Computed values

When CaIn3F8 in Pm-3m is calculated with r2SCAN+rVV10, the calculated E_gap is 0.00 eV. When NaFe2(SO3)2(OH)·H2O in P-1 is calculated with HSE06 hybrid DFT, the calculated E_gap is 3.49 eV. We ran HSE06 hybrid DFT on TbDy2YN4 in P2/m (remark: 4f levels left out) and found that its calculated E_gap is 0.89 eV. We ran HISS on BiISr2 in R-3m, No. 166 and found that its calculated E_gap is 1.71 eV. Experimentally, unstrained LuPd2Sn (Fm-3m) has a band gap of 0 eV (a metal, no gap). When full-Heusler LuPd2Sn (strained +2.25% in shear between [001] and [110]) is calculated with DFT-LDA, the calculated E_gap is 0.00 eV. When Rb3S8U3Zr in R-3m, No. 166 is calculated with HSE06 hybrid DFT, the calculated E_gap is 0.00 eV. When HgSSi in Pmn2_1, No. 31 is calculated with DFT-LDA, the calculated E_gap is 0.00 eV. When MoO6PTl in Fddd, No. 70 is calculated with HSE06 hybrid DFT, the calculated E_gap is 3.84 eV. We ran DFT (PBEsol) on Br3CsHf in P6_3/mmc, No. 194 (keeping the CsHfI3 lattice) and found that its calculated E_gap is 0.00 eV. When LaNbP2 in R-3m is calculated with HSE06 hybrid DFT, the calculated E_gap is 0.00 eV. When a randomly substituted solid solution of MoxW1−xO3 (x = 0.25) in P2_1/c, No. 14 is calculated with HSE06 hybrid DFT, the calculated E_gap is 2.86 eV. We ran HSEsol on ZnHgTi2O6 in R3 (+2.4% uniaxial strain along [0001]) and found that its calculated E_gap is 3.77 eV.